DFT results

formula, symmetry, system, functional, cell volume per atom [Å3/atom], measured
SnHfSe4, P-42c, -, DFT-r2SCAN, 32, -
Ta3Mo5, Amm2, -, AM05, 16, -
Cs8(SH)4(SeH)3F, Pm, spin-paired calculation, r2SCAN+rVV10, 27, -
Y4GeS3, R-3m, -, DFT-r2SCAN, 22, -
Ca2HfRh5Si2, P4/mbm, -, DFT-r2SCAN, 17, -
LaCuO2, P63/mmc, -, DFT-r2SCAN, 18, LaCuO2 (R-3m): volume 18.10 Å³/atom (diffraction)
La2Ru3Mn, R-3m, -, DFT-r2SCAN, 19, -
Y2Pd2Ga3, C2/m, -, DFT-r2SCAN, 19, -
Ba2SeO5, I4mm, -, r2SCAN+rVV10, 17, -
LaRuPtGa2, P4/nmm, -, DFT-r2SCAN, 19, -
Tl2MnBr3Cl, Immm, -, r2SCAN+U+rVV10, 30, -
alpha-V4As3, Cmcm, -, DFT-r2SCAN, 15, V4As3 (C2/m): volume 15.09 Å³/atom (diffraction)
Ta6W5Ru, Immm, -, DFT-r2SCAN, 17, -
rock-salt ZnO, Fm-3m, +0.75% biaxial strain in the (110) plane, AM05, 10, "unstrained ZnO (P63mc): volume 11.90 Å³/atom (298 K, diffraction)"
Li6TlIrO6, R-3m, -, DFT-r2SCAN, 10, -
CaMg2PdPt, Cmcm, -, DFT-HSE06, 21, -
PdSb2, Pnnm, +2.4% [010] uniaxial strain, SCAN, 24, unstrained PdSb2 (Pa-3): volume 22.45 Å³/atom (diffraction)
Ti5Pd, Cmmm, -, DFT-r2SCAN, 16, -
CaPb2Cl6, P42/mnm, -, r2SCAN+rVV10, 31, -
Pb2Sn2HgTe5, Cm, -, r2SCAN+SOC, 34, -
MgMn5Se6, P-62m, -, PET-OMat-S (machine-learned potential), 24, -
Cs2TeCl4Br2, I4/mmm, -, PET-MAD-S 1.6 (machine-learned potential), 34, -
InSn2Se2Br, P21/m, -, r2SCAN+rVV10, 28, -
MoReOs6, P-6m2, -, DFT-r2SCAN, 14, -